Task: estimate the r²SCAN+U result for Cs₂LiFeF₆ (Pnnm).
Answer: ρ_calc 4.25 g/cm^3 and decomposition energy (negative if stable) 7 meV atom⁻¹

Task: estimate the PBE result for Sr(HF₂)F (P4/nmm).
Answer: ρ_calc 3.40 g/cm^3, decomposition energy (negative if stable) 11 meV atom⁻¹ and cohesion energy 4.49 eV per atom
As measured, Sr(HF2)F (phase not stated) has a density of 3.999 g/cm³.

Q: What does r2SCAN give for TiMn₃Sb₄ (P6₃/mmc)?
A: The ρ_calc is 6.73 g/cm^3, the decomposition energy (negative if stable) is 24 meV atom⁻¹, the cohesion energy is 3.36 eV per atom and the DOS(EF) is 0.54 per eV per atom.

Task: estimate the r²SCAN+rVV10 result for Tl₂PbZrS₄ (C2/c).
Answer: ρ_calc 6.83 g/cm^3, decomposition energy (negative if stable) -10 meV atom⁻¹ and cohesion energy 4.32 eV per atom

Task: estimate the r²SCAN+rVV10, at 0 K, by one route result for (AsI₃)(PI₃) (R3).
Answer: Ps 49.3 μC/cm²

Task: estimate the PBEsol result for Cd2SSe (P-4m2).
Answer: lowest zone-centre optic mode frequency (negative when imaginary) 48.16 cm-1, mean κ_lat (T = 300 K) 9.284 W m⁻¹ K⁻¹, lattice contribution to the thermal conductivity normal to the c axis at 300 K 9.420 W m⁻¹ K⁻¹, lattice thermal conductivity in the c direction at 300 K 9.013 W m⁻¹ K⁻¹ and average lattice thermal conductivity of the isotopically pure crystal at 300 K 9.576 W m⁻¹ K⁻¹

Task: estimate the PBEsol result for AuCu I.
Answer: bulk elastic modulus 171 GPa
When AuCu (alloy, Fm-3m) is measured, the bulk modulus is 163 GPa ((C11+2C12)/3 from measured elastic constants).

Task: estimate the r²SCAN+U result for Mn2SiO4 (Pnma).
Answer: ρ_calc 4.12 g/cm^3 and decomposition energy (negative if stable) -30 meV atom⁻¹
Experiment gives it a density of 4.1 g/cm³ (293 K).

Q: What does r2SCAN give for Cu₂ZnTcO₆ (P-1)?
A: The ρ_calc is 5.94 g/cm^3, the decomposition energy (negative if stable) is 96 meV atom⁻¹ and the cohesion energy is 4.41 eV per atom.

Task: estimate the r²SCAN+rVV10 result for KMo₃HTe₃ (P6₃/m).
Answer: total magnetic moment per atom 0.0 μB/atom

Task: estimate the HSE06 result for SrInPbH (P3m1).
Answer: calculated Eg^dir 0.30 eV

Task: estimate the r2SCAN result for Na₂Al₂O(BO₃)₂ (P-31c).
Answer: total magnetic moment per atom 0.0 μB/atom